Compound	Symmetry	System	experiment	Method	Result
orthorhombic Nb5Au	No. 65	-	-	DFT-r2SCAN	lattice parameter a 4.658 Å; cell length b 13.50 Å; c-axis lattice parameter 3.392 Å; density ρ 10.30 g/cm^3; nearest-neighbor distance averaged over all atoms 2.800 Å; mean bond length at the Nb site for 8-fold coordination 2.845 Å
triclinic MgCu2In2S5	No. 1	-	-	DFT-r2SCAN	lattice parameter a 6.782 Å; cell length b 6.783 Å; c-axis lattice parameter 10.45 Å; density ρ 4.172 g/cm^3; nearest-neighbor distance averaged over all atoms 2.351 Å
orthorhombic Ti2NbCo8Al	No. 69	-	-	DFT-r2SCAN	lattice parameter a 6.900 Å; cell length b 7.315 Å; c-axis lattice parameter 22.20 Å; density ρ 8.147 g/cm^3; nearest-neighbor distance averaged over all atoms 2.474 Å; shortest bond length from Nb to its first coordination sphere 2.448 Å
rhombohedral Mn2O3	No. 148	-3% biaxial strain in the (0001) plane	unstrained Mn2O3 (R-3): a = 10.304, c = 25.769 Å (diffraction); unstrained Mn2O3 (phase not stated): density 4.8 g/cm³	DFT-r2SCAN	lattice parameter a 10.05 Å; c-axis lattice parameter 26.30 Å; density ρ 5.464 g/cm^3; nearest-neighbor distance averaged over all atoms 1.921 Å; shortest bond length from Mn to its first coordination sphere 1.879 Å; maximum first-shell Mn–neighbour separation r_max 2.683 Å
Cu4O3	I41/amd	-	a = 5.837, c = 9.932 Å	revTPSS	lattice parameter a 5.793 Å; c-axis lattice parameter 9.900 Å
monoclinic Mg3Y4Co2	No. 10	+0.75% uniaxial strain along [100]	-	DFT-r2SCAN	lattice parameter a 7.586 Å; cell length b 3.683 Å; c-axis lattice parameter 8.228 Å; density ρ 4.207 g/cm^3; nearest-neighbor distance averaged over all atoms 2.766 Å; shortest bond length from Y to its first coordination sphere 2.676 Å
orthorhombic Ca2CdPBi	No. 36	-2.25% uniaxial strain along [100]	-	DFT-HSE06	lattice parameter a 4.329 Å; cell length b 17.70 Å; c-axis lattice parameter 7.032 Å; density ρ 5.333 g/cm^3; nearest-neighbor distance averaged over all atoms 2.854 Å; shortest bond length from Cd to its first coordination sphere 2.676 Å
monoclinic WSSe	No. 6	-	-	r2SCAN+D3(BJ)	lattice parameter a 5.595 Å; cell length b 3.232 Å; c-axis lattice parameter 12.79 Å; density ρ 8.469 g/cm^3; nearest-neighbor distance averaged over all atoms 2.446 Å; β (conventional cell) 90.42 °